Calculated properties

Sr$_{3}$Ca$_{2}$Bi$_{3}$ (P6$_{3}$/mcm) was studied in r2SCAN+rVV10, where its bulk modulus B$_{0}$ equals 34 GPa.

Ba$_{2}$S$_{3}$ (C2/m) was studied in r2SCAN+rVV10, where its bulk modulus B$_{0}$ equals 45 GPa.

Within DFT (r2SCAN), Sr$_{2}$GaO$_{3}$Cl (P4/nmm) is found to have a bulk modulus B$_{0}$ of 71 GPa.

ErPt$_{4}$In (F-43m) was studied in DFT (r2SCAN), where its bulk modulus B$_{0}$ equals 183 GPa.

Within PET-MAD-S 1.6 (machine-learned potential), SrGeF$_{6}$ (Fm-3m) is found to have a bulk modulus B$_{0}$ of 55 GPa.

Within DFT (r2SCAN), Co3C (Pnma) is found to have a bulk modulus B$_{0}$ of 250 GPa. In the lab, Co3C (Pnma) shows a bulk modulus of 237 GPa (synchrotron XRD in a diamond anvil cell).

Within PET-MAD-S 1.6 (machine-learned potential), Hg$_{4}$ZnS$_{5}$ (R3m) is found to have a bulk modulus B$_{0}$ of 57 GPa.

Within DFT (r2SCAN), Ba$_{8}$Bi$_{3}$AsSe$_{2}$ (C2) is found to have a bulk modulus B$_{0}$ of 25 GPa.

Within r2SCAN+rVV10, Na$_{6}$Ba$_{2}$SrTe$_{6}$ (R-3) is found to have a bulk modulus B$_{0}$ of 27 GPa.

Ba$_{2}$HgAsBi (Cmc2$_{1}$) was studied in DFT (r2SCAN), where its bulk modulus B$_{0}$ equals 34 GPa.

HfTi4Ru (C2/m) was studied in DFT (r2SCAN), where its bulk modulus B$_{0}$ equals 139 GPa.

Rh5Pt7 (C2/m) was studied in DFT (r2SCAN), where its bulk modulus B$_{0}$ equals 242 GPa.

Y$_{3}$Ta$_{2}$N$_{6}$ (I4/mmm) was studied in DFT (r2SCAN), where its bulk modulus B$_{0}$ equals 189 GPa.

clinopyroxene CaFeSi$_{2}$O$_{6}$ was studied in BEEF-vdW, Reuss's bound, as under hydrostatic pressure, where its bulk modulus B$_{0}$ equals 92 GPa. When it is measured, the bulk modulus is 118 GPa (single crystal, single-crystal X-ray P-V data to 9.97 GPa).

Within DFT (r2SCAN), Ti$_{2}$Ta$_{2}$In (I4/mmm) is found to have a bulk modulus B$_{0}$ of 137 GPa.

Cu$_{2}$HfSeS$_{2}$ (C2/m) was studied in DFT (r2SCAN), where its bulk modulus B$_{0}$ equals 53 GPa.